Simulation summary

Formula & Space group & observed & Method & Result \\
\hline
GaIn$_{2}$As$_{2}$Sb & No. 119 & - & PBEsol & lowest optical phonon frequency at Γ (imaginary shown as negative) 33.04 cm⁻¹; coefficient of linear expansion at room temperature averaged over the three principal axes 5.724 10⁻⁶/K; Grüneisen γ(300 K) 0.655; C$_{p}$ at room temperature 143.46 J/(mol K); S at 298.15 K 236.70 J/(mol K) \\
TiSi3O8 & C2/m & - & r2SCAN & lowest optical phonon frequency at Γ (imaginary shown as negative) 156.3 cm⁻¹; coefficient of linear expansion at room temperature averaged over the three principal axes 4.139 10⁻⁶/K; Grüneisen γ(300 K) 1.189; C$_{p}$ at room temperature 181.9 J/(mol K); S at 298.15 K 117.83 J/(mol K) \\
RuAl$_{2}$ & No. 139 & RuAl2 (orthorhombic TiSi2 type, Fddd): heat capacity = 62.01 J/(mol K) (ceramic, 300 K, laser flash) & r2SCAN & lowest optical phonon frequency at Γ (imaginary shown as negative) 259.4 cm⁻¹; coefficient of linear expansion at room temperature averaged over the three principal axes 7.548 10⁻⁶/K; basal-plane linear expansion coefficient α$_{⊥}$ at room temperature 6.313 10⁻⁶/K; linear thermal expansion coefficient parallel to the c axis at room temperature 10.02 10⁻⁶/K; Grüneisen γ(300 K) 1.622; C$_{p}$ at room temperature 64.71 J/(mol K) \\
ordered Sc$_{0.6}$In$_{0.4}$N & No. 139 & - & r2SCAN & lowest optical phonon frequency at Γ (imaginary shown as negative) 98.72 cm⁻¹; coefficient of linear expansion at room temperature averaged over the three principal axes 8.614 10⁻⁶/K; Grüneisen γ(300 K) 1.878; C$_{p}$ at room temperature 40.34 J/(mol K); S at 298.15 K 39.40 J/(mol K) \\
AgAlSeTe & No. 24 & - & r2SCAN & lowest optical phonon frequency at Γ (imaginary shown as negative) 25.78 cm⁻¹; coefficient of linear expansion at room temperature averaged over the three principal axes 7.296 10⁻⁶/K; Grüneisen γ(300 K) 0.788; C$_{p}$ at room temperature 94.00 J/(mol K); S at 298.15 K 160.84 J/(mol K) \\
Mo3In & Pm-3n & - & PBEsol & lowest optical phonon frequency at Γ (imaginary shown as negative) 96.97 cm⁻¹; coefficient of linear expansion at room temperature averaged over the three principal axes 6.705 10⁻⁶/K; Grüneisen γ(300 K) 1.893; C$_{p}$ at room temperature 95.72 J/(mol K); S at 298.15 K 121.92 J/(mol K) \\
scandium(III) selenide (Sc2Se3) & No. 167 & - & PBEsol & lowest optical phonon frequency at Γ (imaginary shown as negative) 71.96 cm⁻¹; coefficient of linear expansion at room temperature averaged over the three principal axes 8.777 10⁻⁶/K; Grüneisen γ(300 K) 1.125; C$_{p}$ at room temperature 119.10 J/(mol K); S at 298.15 K 176.05 J/(mol K) \\
Sc$_{3}$YAl$_{2}$N$_{6}$ & No. 164 & - & PET-OMAD-S (machine-learned potential) & lowest optical phonon frequency at Γ (imaginary shown as negative) 92.68 cm⁻¹; coefficient of linear expansion at room temperature averaged over the three principal axes 9.489 10⁻⁶/K; Grüneisen γ(300 K) 1.968; C$_{p}$ at room temperature 231.7 J/(mol K); S at 298.15 K 200.0 J/(mol K) \\
InAl$_{2}$P$_{2}$N & No. 44 & - & PET-OMAD-S (machine-learned potential) & lowest optical phonon frequency at Γ (imaginary shown as negative) 117.8 cm⁻¹; coefficient of linear expansion at room temperature averaged over the three principal axes 3.602 10⁻⁶/K; Grüneisen γ(300 K) 0.566; C$_{p}$ at room temperature 121.08 J/(mol K); S at 298.15 K 131.76 J/(mol K) \\
hafnium germanate (HfGeO4) & No. 141 & - & r2SCAN & lowest optical phonon frequency at Γ (imaginary shown as negative) 115.1 cm⁻¹; coefficient of linear expansion at room temperature averaged over the three principal axes 2.602 10⁻⁶/K; Grüneisen γ(300 K) 0.668; C$_{p}$ at room temperature 108.96 J/(mol K); S at 298.15 K 107.28 J/(mol K) \\
Be$_{2}$Cd$_{2}$SeTe$_{3}$ & No. 42 & - & PET-OMAD-S (machine-learned potential) & lowest optical phonon frequency at Γ (imaginary shown as negative) 60.22 cm⁻¹; coefficient of linear expansion at room temperature averaged over the three principal axes 7.529 10⁻⁶/K; Grüneisen γ(300 K) 0.801; C$_{p}$ at room temperature 182.80 J/(mol K); S at 298.15 K 288.96 J/(mol K) \\
Ti$_{3}$Cu & No. 123 & - & r2SCAN & lowest optical phonon frequency at Γ (imaginary shown as negative) 142.3 cm⁻¹; coefficient of linear expansion at room temperature averaged over the three principal axes 9.388 10⁻⁶/K; Grüneisen γ(300 K) 1.401; C$_{p}$ at room temperature 96.80 J/(mol K); S at 298.15 K 125.48 J/(mol K) \\
Sr$_{2}$AuP & No. 225 & - & PBEsol & lowest optical phonon frequency at Γ (imaginary shown as negative) 74.45 cm⁻¹; coefficient of linear expansion at room temperature averaged over the three principal axes 16.93 10⁻⁶/K; Grüneisen γ(300 K) 1.642; C$_{p}$ at room temperature 99.52 J/(mol K); S at 298.15 K 178.20 J/(mol K); double refraction (n$_{e}$ − n$_{o}$) 0.000 \\
wurtzite BeO & P63mc & linear thermal expansion coefficient = 8.5 10⁻⁶/K (hexagonal, single crystal, in the basal plane, 293 to 1073 K), linear thermal expansion coefficient = 7.8 10⁻⁶/K (along c, 301 to 1022 K), heat capacity = 6.11 cal/(mol K) (α, 298 K), standard entropy = 3.4 cal/(mol K) (298 K) & PBEsol & lowest optical phonon frequency at Γ (imaginary shown as negative) 323.7 cm⁻¹; basal-plane linear expansion coefficient α$_{⊥}$ at room temperature 4.517 10⁻⁶/K; linear thermal expansion coefficient parallel to the c axis at room temperature 3.992 10⁻⁶/K; C$_{p}$ at room temperature 25.88 J/(mol K); S at 298.15 K 14.204 J/(mol K) \\
ilmenite-type magnesium metatitanate (MgTiO3) & - & linear thermal expansion coefficient = 9.2 10⁻⁶/K (313 to 673 K, commercial dielectric ceramic grade), heat capacity = 91.9 J/(mol K) (geikielite, 298.15 K), standard entropy = 17.82 cal/(mol K) (geikielite, rhombohedral, 298 K) & PBEsol & lowest optical phonon frequency at Γ (imaginary shown as negative) 223.5 cm⁻¹; coefficient of linear expansion at room temperature averaged over the three principal axes 8.052 10⁻⁶/K; Grüneisen γ(300 K) 1.389; C$_{p}$ at room temperature 92.90 J/(mol K); S at 298.15 K 75.10 J/(mol K) \\
Al$_{2}$BSb$_{3}$ & No. 119 & - & r2SCAN & lowest optical phonon frequency at Γ (imaginary shown as negative) 62.92 cm⁻¹; coefficient of linear expansion at room temperature averaged over the three principal axes 5.331 10⁻⁶/K; Grüneisen γ(300 K) 0.732; C$_{p}$ at room temperature 131.88 J/(mol K); S at 298.15 K 175.14 J/(mol K) \\
GaAl2Sb3 & C2221 & - & r2SCAN & lowest optical phonon frequency at Γ (imaginary shown as negative) 59.23 cm⁻¹; coefficient of linear expansion at room temperature averaged over the three principal axes 5.195 10⁻⁶/K; Grüneisen γ(300 K) 0.659; C$_{p}$ at room temperature 138.72 J/(mol K); S at 298.15 K 203.82 J/(mol K) \\
CdGaSbSe & No. 160 & - & PBEsol & lowest optical phonon frequency at Γ (imaginary shown as negative) 37.61 cm⁻¹; coefficient of linear expansion at room temperature averaged over the three principal axes 6.585 10⁻⁶/K; basal-plane linear expansion coefficient α$_{⊥}$ at room temperature 6.390 10⁻⁶/K; linear thermal expansion coefficient parallel to the c axis at room temperature 6.975 10⁻⁶/K; Grüneisen γ(300 K) 0.727; C$_{p}$ at room temperature 96.12 J/(mol K) \\
copper cadmium germanium sulfide (Cu2CdGeS4) & No. 121 & - & r2SCAN & lowest optical phonon frequency at Γ (imaginary shown as negative) 60.90 cm⁻¹; coefficient of linear expansion at room temperature averaged over the three principal axes 8.825 10⁻⁶/K; Grüneisen γ(300 K) 1.070; C$_{p}$ at room temperature 183.04 J/(mol K); S at 298.15 K 257.04 J/(mol K) \\
InPS & P21/m & - & PET-OMAD-S (machine-learned potential) & lowest optical phonon frequency at Γ (imaginary shown as negative) 44.30 cm⁻¹; coefficient of linear expansion at room temperature averaged over the three principal axes 13.34 10⁻⁶/K; Grüneisen γ(300 K) 1.252; C$_{p}$ at room temperature 70.23 J/(mol K); S at 298.15 K 96.63 J/(mol K) \\
RuRhAl2 & P4/mmm & - & PBEsol & lowest optical phonon frequency at Γ (imaginary shown as negative) 152.9 cm⁻¹; coefficient of linear expansion at room temperature averaged over the three principal axes 7.868 10⁻⁶/K; basal-plane linear expansion coefficient α$_{⊥}$ at room temperature 7.492 10⁻⁶/K; linear thermal expansion coefficient parallel to the c axis at room temperature 8.618 10⁻⁶/K; Grüneisen γ(300 K) 1.820; C$_{p}$ at room temperature 90.44 J/(mol K) \\
half-Heusler titanium nickel tin (TiNiSn) & No. 216 & linear thermal expansion coefficient = 10.3 10⁻⁶/K (cubic half-Heusler, 295 K, temperature-dependent powder X-ray diffraction) & PBEsol & lowest optical phonon frequency at Γ (imaginary shown as negative) 225.7 cm⁻¹; coefficient of linear expansion at room temperature averaged over the three principal axes 8.448 10⁻⁶/K; Grüneisen γ(300 K) 1.548; C$_{p}$ at room temperature 69.81 J/(mol K); S at 298.15 K 86.40 J/(mol K) \\
HfTe & No. 187 & - & PET-OMAD-S (machine-learned potential) & lowest optical phonon frequency at Γ (imaginary shown as negative) 188.7 cm⁻¹; coefficient of linear expansion at room temperature averaged over the three principal axes 8.479 10⁻⁶/K; Grüneisen γ(300 K) 1.605; C$_{p}$ at room temperature 48.58 J/(mol K); S at 298.15 K 75.40 J/(mol K) \\
Pt$_{2}$CuAl & No. 139 & - & PET-OMAD-S (machine-learned potential) & lowest optical phonon frequency at Γ (imaginary shown as negative) 94.81 cm⁻¹; coefficient of linear expansion at room temperature averaged over the three principal axes 10.65 10⁻⁶/K; Grüneisen γ(300 K) 2.252; C$_{p}$ at room temperature 95.64 J/(mol K); S at 298.15 K 135.92 J/(mol K) \\
lanthanum aluminum germanide (LaAlGe) & No. 109 & - & PET-OMAD-S (machine-learned potential) & lowest optical phonon frequency at Γ (imaginary shown as negative) 57.69 cm⁻¹; coefficient of linear expansion at room temperature averaged over the three principal axes 16.53 10⁻⁶/K; Grüneisen γ(300 K) 2.124; C$_{p}$ at room temperature 72.45 J/(mol K); S at 298.15 K 108.15 J/(mol K) \\
B11 TiAu & P4/nmm & - & PET-OMAD-S (machine-learned potential) & lowest optical phonon frequency at Γ (imaginary shown as negative) 106.3 cm⁻¹; coefficient of linear expansion at room temperature averaged over the three principal axes 10.22 10⁻⁶/K; Grüneisen γ(300 K) 1.930; C$_{p}$ at room temperature 47.76 J/(mol K); S at 298.15 K 69.46 J/(mol K) \\
Sc$_{2}$IrCu & No. 225 & - & PET-OMAD-S (machine-learned potential) & lowest optical phonon frequency at Γ (imaginary shown as negative) 104.0 cm⁻¹; coefficient of linear expansion at room temperature averaged over the three principal axes 11.21 10⁻⁶/K; Grüneisen γ(300 K) 1.814; C$_{p}$ at room temperature 95.84 J/(mol K); S at 298.15 K 139.96 J/(mol K) \\
SbB3O6 & C2 & - & PBEsol & lowest optical phonon frequency at Γ (imaginary shown as negative) 133.9 cm⁻¹; orientationally averaged electronic relative permittivity ε$_{r}$,∞ 3.461; coefficient of linear expansion at room temperature averaged over the three principal axes 10.86 10⁻⁶/K; Grüneisen γ(300 K) 0.469; C$_{p}$ at room temperature 143.2 J/(mol K); S at 298.15 K 143.1 J/(mol K) \\
ordered Si$_{0.875}$Ge$_{0.125}$ & No. 121 & - & PBEsol & lowest optical phonon frequency at Γ (imaginary shown as negative) 121.2 cm⁻¹; coefficient of linear expansion at room temperature averaged over the three principal axes 2.333 10⁻⁶/K; Grüneisen γ(300 K) 0.382; C$_{p}$ at room temperature 20.38 J/(mol K); S at 298.15 K 21.29 J/(mol K) \\
W3Ru & Pm-3n & - & r2SCAN & lowest optical phonon frequency at Γ (imaginary shown as negative) 70.94 cm⁻¹; coefficient of linear expansion at room temperature averaged over the three principal axes 5.897 10⁻⁶/K; Grüneisen γ(300 K) 2.169; C$_{p}$ at room temperature 99.28 J/(mol K); S at 298.15 K 149.72 J/(mol K) \\
VWCr$_{2}$ & No. 225 & - & r2SCAN & lowest optical phonon frequency at Γ (imaginary shown as negative) 235.4 cm⁻¹; coefficient of linear expansion at room temperature averaged over the three principal axes 5.614 10⁻⁶/K; Grüneisen γ(300 K) 1.584; C$_{p}$ at room temperature 91.00 J/(mol K); S at 298.15 K 97.44 J/(mol K) \\
half-Heusler YNiBi & No. 216 & - & PET-OMAD-S (machine-learned potential) & lowest optical phonon frequency at Γ (imaginary shown as negative) 147.9 cm⁻¹; coefficient of linear expansion at room temperature averaged over the three principal axes 12.39 10⁻⁶/K; Grüneisen γ(300 K) 1.753; C$_{p}$ at room temperature 73.41 J/(mol K); S at 298.15 K 113.25 J/(mol K) \\